First-principles data

crystal, space group, case, method, calculated electronic band gap [eV], measured
Mn2Ga5, No. 127, -, r²SCAN, 0.0, -
Mg3Zn2In(1 1 0) surface, No. 123, 4.6 Å thin film, PBEsol+D3, 0.0, -
C8H12CuN6O4, No. 2, -, HSE06, 3.5, -
Ga2Te5, No. 12, -, HSE06, 0.8, "Ga2Te5 (I4/m): smallest direct gap = 1.36 eV (film, optical absorption corrected for scattering)"
HfTiPd2Ni2Al2, No. 115, superlattice with a 1 + 1 repeat, PBEsol, 0.0, -
CsK2TlBr6, No. 146, -, HSE06, 2.9, -
Mg30MnVO32, No. 123, -, HSE06, 3.1, -
La3Os2O10, No. 12, -, r²SCAN, 0.3, -
Hf3Rh2C2, No. 139, -, r²SCAN, 0.0, -
Tc(SeO3)2, P21/c, -, HSE06, 3.0, -
CaAlBr6, Fm-3m, -, HSEsol, 0.0, -
Ca2SnS4, No. 10, -, DD-r2SCANH with spin-orbit coupling, 1.1, Ca2SnS4 (orthorhombic): band gap = 2.32 eV